{"compound": "C3H5N3O5Sr", "space_group": "Ima2", "method": "DFT-HSE06", "theoretical minimum direct energy gap [eV]": 5.98, "theoretical Eg (with SOC) [eV]": 5.98}
{"compound": "CsCdInBr4", "space_group": "P21/m", "method": "r²SCAN+rVV10", "theoretical minimum direct energy gap [eV]": 3.02}
{"compound": "MgBaF6", "space_group": "C2/m", "method": "DFT-HSE06", "theoretical minimum direct energy gap [eV]": 3.11}
{"compound": "Sr2TaMoO6", "space_group": "I4/m", "method": "DFT-HSE06", "theoretical minimum direct energy gap [eV]": 2.13}
{"compound": "Ta2TeO8", "space_group": "P2_1/c", "method": "DFT-HSE06", "theoretical minimum direct energy gap [eV]": 3.32, "theoretical Eg (with SOC) [eV]": 3.33, "density ρ [g/cm^3]": 7.86, "energy relative to competing phases [meV atom⁻¹]": 7}
{"compound": "SnHgAg2TeSe3", "space_group": "Cm", "method": "DFT-HSE06", "theoretical minimum direct energy gap [eV]": 0.19, "theoretical Eg (with SOC) [eV]": 0.13}
{"compound": "CsPO2S", "space_group": "P2_1/c", "method": "DFT-HSE06", "theoretical minimum direct energy gap [eV]": 5.58, "theoretical Eg (with SOC) [eV]": 5.58}
{"compound": "Al2CuAgO4", "space_group": "P-6m2", "method": "DFT-r2SCAN", "theoretical minimum direct energy gap [eV]": 2.26}
{"compound": "Ag6TeO6", "space_group": "R-3", "method": "DFT-r2SCAN", "theoretical minimum direct energy gap [eV]": 0.97, "theoretical Eg (with SOC) [eV]": 0.42}
{"compound": "In2Te2Se", "space_group": "Cc", "method": "DFT-HSE06", "theoretical minimum direct energy gap [eV]": 1.69, "theoretical Eg (with SOC) [eV]": 1.49}
{"compound": "NiLuCsO3", "space_group": "Cmcm", "method": "r²SCAN+U", "theoretical minimum direct energy gap [eV]": 2.44}
{"compound": "cubic SnRb2I6", "method": "DFT-HSE06", "theoretical minimum direct energy gap [eV]": 0.68, "theoretical Eg (with SOC) [eV]": 0.54, "theoretical smallest same-k valence-to-conduction gap with SOC [eV]": 0.54}
{"compound": "CoZnK2F6", "space_group": "Fm-3m", "method": "DFT-HSE06", "theoretical minimum direct energy gap [eV]": 5.17}
{"compound": "ZnBi2O6", "space_group": "P4_2/mnm", "observed": "band gap 1.7 eV (powder, optical band gap), optical gap 1.53 eV (diffuse reflectance)", "method": "DFT-HSE06", "theoretical minimum direct energy gap [eV]": 0.60, "theoretical Eg (with SOC) [eV]": 0.55, "theoretical smallest same-k valence-to-conduction gap with SOC [eV]": 0.66}
{"compound": "AsS2", "space_group": "P2_1", "method": "GW (G0W0@r²SCAN)", "theoretical minimum direct energy gap [eV]": 2.36, "renormalisation factor Z at the valence-band maximum": 0.75, "QP weight at the CBM": 0.77, "theoretical Eg (with SOC) [eV]": 2.36, "theoretical smallest same-k valence-to-conduction gap with SOC [eV]": 2.36}
{"compound": "AgVO5As", "space_group": "C2/c", "method": "DFT-HSE06", "theoretical minimum direct energy gap [eV]": 1.84}
{"compound": "C38H30CuN4O4", "space_group": "P-1", "method": "DFT-HSE06", "theoretical minimum direct energy gap [eV]": 2.87}
{"compound": "RuZnLaRaO6", "space_group": "Cm", "method": "DFT-HSE06", "theoretical minimum direct energy gap [eV]": 2.62}
{"compound": "TaTe2Br6", "space_group": "P-1", "method": "DFT-HSE06", "theoretical minimum direct energy gap [eV]": 1.35, "theoretical Eg (with SOC) [eV]": 1.36, "theoretical smallest same-k valence-to-conduction gap with SOC [eV]": 1.41}
{"compound": "Al5Ga4Cs3", "space_group": "I-4m2", "method": "DFT-HSE06", "theoretical minimum direct energy gap [eV]": 0.67, "theoretical Eg (with SOC) [eV]": 0.31}
{"compound": "Bi3GaBa3", "space_group": "Cmce", "method": "DFT-HSE06", "theoretical minimum direct energy gap [eV]": 0.42, "theoretical Eg (with SOC) [eV]": 0.00}
{"compound": "SnNiF8", "space_group": "P-1", "method": "DFT-HSE06", "theoretical minimum direct energy gap [eV]": 2.78, "theoretical Eg (with SOC) [eV]": 2.77}
{"compound": "Ga3SiCN3", "space_group": "Pm", "method": "DFT-HSE06", "theoretical minimum direct energy gap [eV]": 3.86, "density ρ [g/cm^3]": 5.49, "energy relative to competing phases [meV atom⁻¹]": 62}
{"compound": "In2SrSe4", "space_group": "I422", "method": "DFT-HSE06", "theoretical minimum direct energy gap [eV]": 2.70, "theoretical Eg (with SOC) [eV]": 2.58}
{"compound": "ZnAl2Se2S2", "space_group": "C2", "method": "DFT-HSE06", "theoretical minimum direct energy gap [eV]": 3.59}
{"compound": "Bi2I4O13", "space_group": "P212121", "system": "on the r2SCAN structure", "method": "B3LYP", "theoretical minimum direct energy gap [eV]": 4.83}
{"compound": "CuCs2F5", "space_group": "P4/mmm", "method": "DFT-HSE06", "theoretical minimum direct energy gap [eV]": 3.49}
{"compound": "NiC2O4", "space_group": "P21/c", "method": "DFT-HSE06", "theoretical minimum direct energy gap [eV]": 5.18}
{"compound": "Tl2SrF4", "space_group": "I4/mmm", "method": "DFT-HSE06", "theoretical minimum direct energy gap [eV]": 4.77}
{"compound": "HfRb4S4", "space_group": "I-42m", "method": "DFT-HSE06", "theoretical minimum direct energy gap [eV]": 3.45}
{"compound": "EuCuF6", "space_group": "R-3", "method": "DFT-r2SCAN", "theoretical minimum direct energy gap [eV]": 0.93}
{"compound": "C12H12FeN10O2", "space_group": "P2_1/c", "method": "r²SCAN+rVV10", "theoretical minimum direct energy gap [eV]": 1.49}